DFT results

Boltzmann equation in the hybrid HSE06 gives Sc$_7$In$_3$N$_2$ in Cmmm (remark: without scattering by electrons; metallic, and in good metals electrons carry most of the heat; the lattice part leaves out scattering by electrons, so may be too high) a highest-to-lowest directional ratio of lattice thermal conductivity κ$_l$ at 300 K obtained by solving the BTE with HSE06 of 2.10, a HSE06 Boltzmann-transport lattice thermal conductivity κ$_l$ along the poorest-conducting direction at 300 K of 4.46 W m-1 K-1 and an average lattice thermal conductivity at 300 K (HSE06) of 7.6 W m-1 K-1.

Boltzmann equation in the hybrid HSE06 gives FeO in C2/c (remark: without scattering by spins) a highest-to-lowest directional ratio of lattice thermal conductivity κ$_l$ at 300 K obtained by solving the BTE with HSE06 of 1.54, a HSE06 Boltzmann-transport lattice thermal conductivity κ$_l$ along the poorest-conducting direction at 300 K of 6.09 W m-1 K-1 and an average lattice thermal conductivity at 300 K from the Boltzmann transport equation (HSE06) of 8.15 W m-1 K-1. Experiment gives FeO (Fm-3m) a thermal conductivity of 2.3 W/(m K) (polycrystal, 298 K, laser flash).